Calculated properties

With PET-MAD corrected by r2SCAN, by thermodynamic integration, we obtain for Li3Ca4Mg5 (space group P-6m2) a m.p. of 669 K, a heat of fusion by a potential corrected by DFT of 119 kJ/mol and a ΔV_fus/V (interatomic potential with DFT correction) of 2.8 %.

With PBEsol, harmonic, we obtain for BaPa2O6 (space group P4/mmm) a phonon zero-point energy (ZPE) with the PBEsol functional of 47.6 meV/atom, a phonon entropy at 298 K calculated with the PBEsol functional of 244.8 J/(mol K) and a harmonic lattice specific heat at 298 K computed with the PBEsol functional of 192.6 J/(mol K).

Calculations on wurtzite CuI (space group P63mc) with GGA-PBEsol yield a S(298.15 K) of 89.02 J/(mol K). Experimentally, CuI (F-43m) has a standard entropy of 96.6 J/(mol K) (298.15 K, from the low-temperature data reported by King et al.).

Calculations on bcc chromium (Cr) (under 6 GPa) with GGA-PBEsol yield an α_V/3 (300 K) of 5.657 ×10⁻⁶ K⁻¹, a heat-capacity-weighted average of the mode Grüneisen parameters at 300 K of 1.560, a C_p at 300 K of 22.31 J/(mol K) and a S(298.15 K) of 21.38 J/(mol K). Experiment gives Cr (Im-3m) at ambient pressure a linear thermal expansion coefficient of 6.2 10⁻⁶/K (298 K, wrought) and a standard entropy of 23.77 J/(mol K). Experiment gives Cr (bcc, Im-3m) at ambient pressure a Grüneisen parameter of 1.5 and a heat capacity of 24 J/(mol K).